{"formula": "orthorhombic perovskite SrPbO3", "experimental value": "band gap = 1.76 eV (optical)", "xc": "G0W0 with spin-orbit coupling", "calculated energy band gap [eV]": 1.55}
{"formula": "ZrFeP", "sg": "Pnma", "xc": "r2SCAN meta-GGA", "net spin moment [Bohr magnetons per atom]": 0.00}
{"formula": "Ta3WMo", "sg": "C2/m", "xc": "r2SCAN meta-GGA", "stiffness matrix element C46 [GPa]": -18.2}
{"formula": "Sr4PdAg2", "sg": "C2/m", "xc": "r2SCAN meta-GGA", "(ρλ)_max (worst transport axis) [×10⁻¹⁶ Ω m²]": 40.3}
{"formula": "TlCoVS3", "sg": "P21/m", "xc": "r2SCAN meta-GGA", "net spin moment [Bohr magnetons per atom]": 0.00}
{"formula": "CaP", "sg": "P-62m", "case": "at 300 K", "xc": "r2SCAN meta-GGA", "κ_lat (a axis) [W m⁻¹ K⁻¹]": 8.4, "lattice thermal conductivity along the b axis [W m⁻¹ K⁻¹]": 8.4, "phonon thermal conductivity parallel to c [W m⁻¹ K⁻¹]": 9.0}
{"formula": "I-42d MgSiAs2(001) with a Fd-3m Ge(100) overlayer, lattice match 2", "xc": "r2SCAN+rVV10", "distance between the closest film and substrate atoms [Å]": 2.50}
{"formula": "Na8SnSi6O18", "sg": "R-3m", "case": "electrons", "xc": "HSE06 + SOC", "Seebeck coefficient at 300 K and a carrier concentration of 1e+18 cm⁻³ [μV K⁻¹]": -400, "Seebeck coefficient at 300 K and a carrier concentration of 1e+19 cm⁻³ [μV K⁻¹]": -210, "Seebeck coefficient at 300 K and a carrier concentration of 1e+20 cm⁻³ [μV K⁻¹]": -67}
{"formula": "Ru2CuAl9", "sg": "P-3m1", "xc": "DFT (PBEsol)", "lowest zone-center optical phonon frequency (negative if imaginary) [cm-1]": 97.52, "ρ_ab (phonon-limited, 300 K) [μΩ·cm]": 20.65, "phonon-induced electrical resistivity in the c direction at 300 K [μΩ·cm]": 35.12, "e-ph coupling constant": 0.392, "mean free path of electrons at 300 K [nm]": 7.700}
{"formula": "Im-3m W(110) on I-42d CuInSe2(101)", "xc": "r2SCAN+rVV10", "remark": "this method failed a lab check: work of separation", "work of interfacial separation [J/m^2]": 2.50}
{"formula": "SrInIO6", "sg": "P-31c", "xc": "r2SCAN meta-GGA", "hole effective mass in the ab plane [m₀]": 9.0, "m_h* (∥ c) [m₀]": 5.9}
{"formula": "Ta5S8", "sg": "C2/m", "xc": "r2SCAN+rVV10", "bare plasma frequency ω_pl [eV]": 2.00, "RMS Fermi velocity [×10⁵ m/s]": 3.78, "ρλ [×10⁻¹⁶ Ω m²]": 49.0, "lowest plasma frequency ω_p [eV]": 1.10, "largest principal plasma frequency [eV]": 2.36, "resistivity–mean free path product along the best axis [×10⁻¹⁶ Ω m²]": 32.0}
{"formula": "SiS2", "sg": "P2_1/c", "case": "Si-site As (As_Si)", "xc": "r2SCAN+rVV10 with HSE06 band edges", "number of unpaired electrons (q = +1)": 0.00, "number of unpaired electrons (q = 0)": 1, "number of unpaired electrons (q = -1)": 0.00}
{"formula": "Tl2Te3", "sg": "C2/c", "case": "holes", "xc": "r2SCAN + SOC", "remark": "The undoped crystal's own electrons and holes change the coefficient by 10 μV/K or more up to 10¹⁸ per cm³ at 600 K and up to 10¹⁹ at 900 K, and the second set's often at heavier doping and lower temperature too. Those values, of which some even have their sign reversed, hang on the gap, and on giving electrons and holes the same relaxation time. r2SCAN usually makes a gap too narrow. HSE06 gives these bands a gap of 0.68 eV", "Seebeck coefficient at 300 K and a carrier concentration of 1e+18 cm⁻³ [μV K⁻¹]": 494, "Seebeck coefficient at 300 K and a carrier concentration of 1e+19 cm⁻³ [μV K⁻¹]": 302, "Seebeck coefficient at 300 K and a carrier concentration of 1e+20 cm⁻³ [μV K⁻¹]": 156, "Seebeck coefficient at 300 K and a carrier concentration of 1e+21 cm⁻³ [μV K⁻¹]": 63}
{"formula": "NiPd3Cu2", "sg": "Cmmm", "xc": "r2SCAN meta-GGA", "atomic volume [Å³/atom]": 13.2}
{"formula": "TiF2", "sg": "R3m", "xc": "PET-OMat-S+D3(BJ) (machine-learned potential)", "remark": "without LO-TO splitting", "highest Γ-point phonon frequency [cm-1]": 565}